First-principles data

- AlB2-type chromium diboride (#191), (0001) biaxial strain, ε = +1%: HSEsol average DOS within approximately ±0.2 eV of the Fermi level 0.174 states/eV per atom, spin polarization near the Fermi level 13.39 %, maximum local spin moment 2.374 Bohr magnetons [measured: unstrained CrB2 (hexagonal C32 (AlB2-type), P6/mmm): ordered moment = 0.5 μB (single crystal, for Cr, neutron scattering)]
- Ca₄Pd₃Zn (#25): AM05 average DOS within approximately ±0.2 eV of the Fermi level 0.482 states/eV per atom
- Ti₄TaCo₅ (#123), (101) surface plane, film thickness 11.4 Å: DFT (PBEsol) average DOS within approximately ±0.2 eV of the Fermi level 0.939 states/eV per atom, spin polarization near the Fermi level 18.56 %, maximum local spin moment 0.718 Bohr magnetons
- ReIr₈ (#139): HSE06 hybrid DFT average DOS within approximately ±0.2 eV of the Fermi level 0.502 states/eV per atom
- UPt4Ag (F-43m): WC (remark: doubtful: the cells may be in different spin or electronic states, so their differences needn't come from the stated change) average DOS within approximately ±0.2 eV of the Fermi level 1.225 states/eV per atom
- gray arsenic, under uniaxial strain of +3% in the [112̄0] direction: r²SCAN+rVV10 (remark: doubtful: the k-mesh, or the interpolation on it, may be too coarse) average DOS within approximately ±0.2 eV of the Fermi level 0.074 states/eV per atom
- Ti₃Ni (#123): DFT-LDA average DOS within approximately ±0.2 eV of the Fermi level 1.124 states/eV per atom, average band velocity magnitude at E_F 2.408 10⁵ m/s
- PdNb₂S₆ (#12), uniaxially strained by +2% along [010], zero transverse strain: r²SCAN+D3(BJ) average DOS within approximately ±0.2 eV of the Fermi level 0.103 states/eV per atom, energy relative to the unstrained structure 4.199 meV atom⁻¹, tension-positive uniaxial stress 3.609 GPa
- Fe₂NiB₂ (#127): EV93 average DOS within approximately ±0.2 eV of the Fermi level 0.671 states/eV per atom, spin polarization near the Fermi level -21.70 %, maximum local spin moment 1.841 Bohr magnetons
- Pt₅Ni₄Cu (#123): DFT-LDA average DOS within approximately ±0.2 eV of the Fermi level 1.610 states/eV per atom, spin polarization near the Fermi level -10.81 %, maximum local spin moment 0.308 Bohr magnetons
- PdNiInSn (P4mm), -2.4% uniaxial strain along [001]: vdW-DF2 average DOS within approximately ±0.2 eV of the Fermi level 0.463 states/eV per atom, average band velocity magnitude at E_F 6.230 10⁵ m/s
- BaCaPtAl (#160): DFT (PBEsol) average DOS within approximately ±0.2 eV of the Fermi level 0.962 states/eV per atom, average band velocity magnitude at E_F 3.192 10⁵ m/s, polycrystalline shear modulus in the Voigt-Reuss-Hill approximation 4.69 GPa, Hill-averaged Young's modulus 13.18 GPa, elastic tensor component C11 47.19 GPa, elastic tensor component C12 39.55 GPa
- PtSeTe (C2/m): DFT-LDA average DOS within approximately ±0.2 eV of the Fermi level 0.395 states/eV per atom
- L12 trinickel aluminide: vdW-DF2 average DOS within approximately ±0.2 eV of the Fermi level 0.958 states/eV per atom, average band velocity magnitude at E_F 2.320 10⁵ m/s, spin polarization near the Fermi level -44.41 %, maximum local spin moment 0.244 Bohr magnetons [measured: ordered moment = 0.075 μB (cubic Cu3Au type (L1_2), for Ni, magnetisation)]
- VPt₅Ag₂ (#139): DFT (PBEsol) average DOS within approximately ±0.2 eV of the Fermi level 1.066 states/eV per atom, polycrystalline shear modulus in the Voigt-Reuss-Hill approximation 79.73 GPa, Hill-averaged Young's modulus 213.6 GPa, elastic tensor component C11 311.8 GPa, elastic tensor component C12 189.7 GPa, elastic tensor component C13 178.3 GPa
- MgCu₂B₂ (#139): HSE06 hybrid DFT average DOS within approximately ±0.2 eV of the Fermi level 0.207 states/eV per atom